Calculated properties

We ran LDA on rhombohedral SrCaBr2 [R-3m, rhombohedral] and found that its elastic constant C44 is -1.37 GPa.
We ran r2SCAN+rVV10 on CuAu-ordered CuInTe2 [P-4m2] and found that its V/N is 29.8 Å3/atom. When CuInTe2 (I-42d) is measured, the volume is 29.33 Å³/atom (diffraction).
We ran r2SCAN on a neutral Bi vacancy (V_Bi) in monoclinic YBiO4 [P2/c, monoclinic] (Bi-rich) and found that its formation energy before relaxation is 11.00 eV and its ΔM_net is 1 μB.
We ran r2SCAN+U on tetragonal InCrSbO6 [P4_2nm, tetragonal] (at 600 K) and found that its median mean free path of heat carriers is 19 nm, its median vg of heat-carrying phonons is 3.5 km s⁻¹ and its median phonon lifetime (heat-carrying modes) is 4.9 ps.
When Ca2Pd5Zn2Ga [P4/mbm] is calculated with r2SCAN, the Ga 4p orbital occupancy per atom is 2.5 and the gallium 4p band centre (filled states only, Fermi level at zero) is -2.70 eV.
When orthorhombic SnGe2N4 [Imma, orthorhombic] (+0.5% biaxial strain in the (010) plane) is calculated with PBEsol, the E_strain is 0.823 meV per atom and the mean in-plane stress (negative in compression) is 2.371 GPa.
When orthorhombic RbGeB3O7 [Pna2_1, orthorhombic] is calculated with r2SCAN, the energy above the convex hull is 0.0 meV per atom, the cohesive energy per atom is 5.99 eV per atom and the calculated density is 3.23 g/cm^3.
We ran CAM-B3LYP on Rh replacing In (Rh_In) in thortveitite-type indium pyrosilicate (1 in 8) and found that its calculated maximum gap around the Fermi energy is 7.308 eV and its calculated electronic gap between occupied and empty levels is 7.308 eV.
We ran HSE06 on rhombohedral AlSiTe [R-3m, rhombohedral] and found that its calculated single-layer band gap is 2.14 eV.
We ran r2SCAN+rVV10 on tetragonal ZnBeSi2N4 [I-4, tetragonal] and found that its E_form is -1.19 eV per atom.
When P21/c Pb2O3(100) on I-42d CuAlSe2(110) is calculated with r2SCAN+rVV10 with HSE06 band edges, the VBO (Pb2O3 − CuAlSe2) is -1.19 eV and the CBO (Pb2O3 − CuAlSe2) is -1.51 eV.
We ran SevenNet-l3i5+D3(BJ) (machine-learned potential) on CdGa2GeO6 [P-3m1] and found that its elastic constant C44 is 25.07 GPa and its isotropic Poisson ratio (VRH) is 0.308.